## ordered Zr₀.₇₅Ti₀.₂₅ (P6₃/mmc)
r2SCAN meta-GGA results
modulus of rigidity: 42.6 GPa
modulus of elasticity: 112 GPa
Poisson's ratio (μ): 0.31
density ρ: 6.09 g/cc
bulk modulus under hydrostatic loading: 98.5 GPa
A^U: 0.05

## MoW₂Nb₈ (C2/m)
r2SCAN meta-GGA results
elastic stiffness constant C46: -32.5 GPa

## ordered Cs₀.₂K₀.₄Rb₀.₄F (C2/m)
LDA (VWN) results
theoretical bandgap: 5.38 eV

## InCuI₄ (C2/m)
PBE0 results
theoretical Eg^dir: 1.626 eV

## Pb₃NiSr (I4mm)
r2SCAN-L results
remark: doubtful: it includes the strain energy of another functional's geometry
formation enthalpy: -0.25 eV/atom

## YTiO (P4/nmm)
DFT (PBEsol) results
lowest Γ-point phonon frequency excluding acoustic modes (imaginary reported as negative): 126.6 cm⁻¹

## InAsS (P21/m)
r2SCAN+rVV10 results
density ρ: 5.65 g/cc

## NiCr₃S₆O₂₄ (R3)
r2SCAN+U results
Vzz(Ni): -0.195 ×10²¹ V/m²
asymmetry parameter of the electric field gradient at Ni: 0.00
abs(CQ) for Ni: 0.765 MHz
highest NQR transition frequency for Ni: 0.382 MHz

## VTi₄ZrN₆ (P1)
DFT (PBEsol) results
average DOS within approximately ±0.4 eV of the Fermi level: 0.449 states/eV per atom

## (041)-oriented ordered In₀.₉₃₇₅Al₀.₀₆₂₅Sb surface (Cm)
r2SCAN meta-GGA results
surface formation energy: 0.39 J/m2

## Ta₃LuO₉ (P2₁/m)
HSE06 hybrid DFT results
theoretical minimum direct energy gap: 5.11 eV
theoretical E_gap with SO coupling: 4.93 eV
theoretical Eg^dir (with SOC): 5.06 eV

## Ca2NiCuAs2 (P-6m2)
r2SCAN meta-GGA results
average Bader volume per Ca atom: 13.7 Å3
average Bader volume per Ni atom: 17.9 Å3
average Bader volume per Cu atom: 17.2 Å3
average Bader volume per As atom: 27.6 Å3

## (21̄1̄3)-oriented AlCo₄Ge₃ surface (R3)
r2SCAN meta-GGA results
surface formation energy: 1.53 J/m2

## Zr₃S₃Se₂Te (Cm), under biaxial strain of +1.5% in the (001) plane
r2SCAN+D3(BJ)-ATM results
ΔE vs. the undeformed cell: 4.679 meV per atom
direction-averaged in-plane stress σip (positive for tension): 1.942 GPa

## Cu₂Ba₃O₅ (Immm)
r2SCAN meta-GGA results
valence-band separation Ev1 − Ev2 within the VBM spin channel: 0.00 eV

## Sr₄SiP₄ (P4̄3n)
r2SCAN+rVV10 results
bulk modulus B: 55 GPa

## Sc6PtAs2S3 (C2/m)
r2SCAN meta-GGA results
remark: metallic, and in good metals electrons carry most of the heat
K/G: 1.78
longitudinal speed of sound: 5.70 km s⁻¹
transverse speed of sound: 3.24 km s⁻¹
Debye velocity: 3.60 km s⁻¹
ΘD: 400 K
amorphous limit of the lattice thermal conductivity: 0.95 W/m·K

## TiPoO₄ (Cmc2₁)
HSEsol results
formation enthalpy: -2.11 eV/atom

## AlZnSbTe (R3m), at T = 300 K
r2SCAN+rVV10 results
phonon frequency below which 50% of the heat is carried: 44 cm⁻¹
phonon frequency below which 90% of the heat is carried: 84 cm⁻¹

## half-Heusler GaPtTa, Vac_{Ta}, Δμ at the growth limit of lowest defect ΔHf
r2SCAN with HSE06 band edges results
E_f(q = -2, EF = E_VBM): 5.29 eV

## Y₂CaO₄ (Cmcm)
r2SCAN meta-GGA results
E_hull: 74 meV per atom
atomisation energy per atom: 6.71 eV/atom
density ρ: 4.74 g/cc

## Pb4Zr3TiO12 (I4mm), Zr 3d5/2 core level
HSE06 hybrid DFT results
EB measured from E_VBM: 178.19 eV

## C₁₂H₁₆CoN₂O₆ (C2/c)
r2SCAN+rVV10 results
electron DOS mass mde: 14 m_0
CB effective density of states at 300 K: 1.4e+21 per cm³
energy of the next same-spin conduction band above the lowest conduction band: 0.49 eV
mh*: 49 m_0
density of states effective mass of holes: 15 m_0
effective density of states for holes at T = 300 K: 1.5e+21 per cm³

## non-crystalline S₄₄Ge₂₂Se₂₁Sb₁₃
r2SCAN+rVV10 results
remark: a learned potential made the glass
high-frequency dielectric constant ε∞: 5.85
static dielectric constant: 9.59

## Am₆YO₁₂ (R3̄)
r2SCAN meta-GGA results
size of the spin moment per americium atom with spin-orbit interaction included: 4.84 μB
total spin magnetic moment with spin-orbit coupling: 32.03 μB per formula unit

## δ′-Ti2N (I41/amd), -2% biaxial strain in the (100) plane
SOGGA11 results
cell volume per atom: 12.5 A^3/atom
measured: unstrained Ti2N (I41/amd): volume 12.58 Å³/atom (diffraction)

## LiNbO3-type MgTiO3 (R3c), -1% uniaxial strain along [0001]
DD-r2SCANH results
theoretical bandgap: 5.60 eV
measured: unstrained MgTiO3 (geikielite, R-3): band gap 3.7 eV

## Ir₇Mg₄As₆ (Im3̄m)
r2SCAN meta-GGA results
Tc (μ* = 0.10): 3.5 K
Tc (μ* = 0.16): 1.6 K

## Cu₉Sc₂Ca (R3̄m)
r2SCAN meta-GGA results
R(450 nm): 51 %
R(550 nm): 63 %
R(633 nm): 68 %
R(650 nm): 69 %

## Ba3NiTa2O9 (P-3m1), (01-12) surface, ending in half a plane of O over Ba, from the bulk band edges
HSE06 hybrid DFT results
valence band maximum below the vacuum level: 6.43 eV

## CsEr2Ag3Te5 (Cmcm)
HSE06 hybrid DFT results
remark: 4f levels left out
theoretical minimum direct energy gap: 1.78 eV
theoretical E_gap with SO coupling: 1.48 eV
theoretical Eg^dir (with SOC): 1.59 eV

## PdNb₂Zr₂ (I4/mmm)
r2SCAN meta-GGA results
modulus of rigidity: 46.6 GPa
modulus of elasticity: 126 GPa
Poisson's ratio (μ): 0.35
density ρ: 8.27 g/cc
bulk modulus under hydrostatic loading: 144 GPa
A^U: 0.05